Calculated properties

- PrNiIn [P-62m]: DFT (r2SCAN) isochoric heat capacity (50 K) 36.6 J/(mol K), isochoric heat capacity (100 K) 60.9 J/(mol K), isochoric heat capacity (200 K) 70.8 J/(mol K), isochoric heat capacity (298 K) 72.9 J/(mol K), isochoric heat capacity (600 K) 74.4 J/(mol K), isochoric heat capacity (1000 K) 74.7 J/(mol K)
- AgInF4 [P2_1/c]: DFT (r2SCAN) vibrational entropy (50 K) 33.0 J/(mol K), vibrational entropy (100 K) 76.2 J/(mol K), vibrational entropy (200 K) 145.2 J/(mol K), vibrational entropy (298 K) 195.0 J/(mol K), vibrational entropy (600 K) 292.8 J/(mol K), vibrational entropy (1000 K) 367.2 J/(mol K)
- PaPu6O12 [R-3]: r2SCAN+U energy above hull 1 meV/atom, states at Fermi level 0.63 per eV per atom, unenhanced Sommerfeld coefficient 28.3 mJ/(mol K²), density 10.66 g/cm³, states at Fermi level with spin-orbit coupling 0.76 per eV per atom
- Sc5HfP6 [C2/m]: DFT (r2SCAN) energy above hull 0.0 meV/atom, cohesive energy 5.58 eV/atom, states at Fermi level 0.17 per eV per atom, unenhanced Sommerfeld coefficient 4.7 mJ/(mol K²), density 4.39 g/cm³, formation energy with spin-orbit coupling -1.675 eV/atom
- HfWSi [Pnma]: PET-OMAD-S (machine-learned potential) lowest optical phonon at the zone centre (negative if imaginary) 99.64 cm⁻¹, mean linear thermal expansion coefficient at 300 K 6.643 10⁻⁶/K, mean Grüneisen parameter at 300 K 1.667, heat capacity at constant pressure at 300 K 67.98 J/(mol K), entropy at 298.15 K 86.94 J/(mol K)
- BaCo2SbF8 [P-1]: r2SCAN+U energy above hull 307 meV/atom, states at Fermi level 0.69 per eV per atom, unenhanced Sommerfeld coefficient 19.4 mJ/(mol K²), density 4.73 g/cm³, formation energy with spin-orbit coupling -2.503 eV/atom
- CaRuCoSi2 [I-4m2], (100)-oriented surface, 8.0 Å thick film: PBEsol+DMFT (remark: doubtful: the k-mesh, or the interpolation on it, may be too coarse) electronic heat capacity coefficient γ 8.215 mJ/(mol K²)
- CePd2Zn3 [P6/mmm]: DFT (r2SCAN) energy above hull 0.0 meV/atom, cohesive energy 3.38 eV/atom, states at Fermi level 0.70 per eV per atom, unenhanced Sommerfeld coefficient 9.96 mJ/(mol K²), density 8.58 g/cm³
- BaMg2Sb2 [I4/mmm]: DFT-PBEsol entropy at 298.15 K 206.15 J/(mol K)
- MgTi2Ir3 [P4/mmm]: r2SCAN+DMFT at 600 K with a fixed double counting magnetic ions' share of the states at the poorer edge of the gap by DMFT, taken as 0 if there is no gap or a wide band sets it 0.00 %, electronic heat capacity coefficient by DMFT 7.08 mJ/(mol K²)
- MoCo5 [P-62m]: PBEsol+DMFT electronic heat capacity coefficient γ 45.906 mJ/(mol K²)
- CaNi2As2 [P4/nmm], -4.5% biaxial strain parallel to (001), zero out-of-plane strain: PBEsol+DMFT electronic heat capacity coefficient γ 7.200 mJ/(mol K²) [lab value: CaNi2As2 (I4/mmm): Sommerfeld coefficient = 9.3 mJ/(mol K²) (from 2 to 10 K, from the heat capacity, on a single crystal)]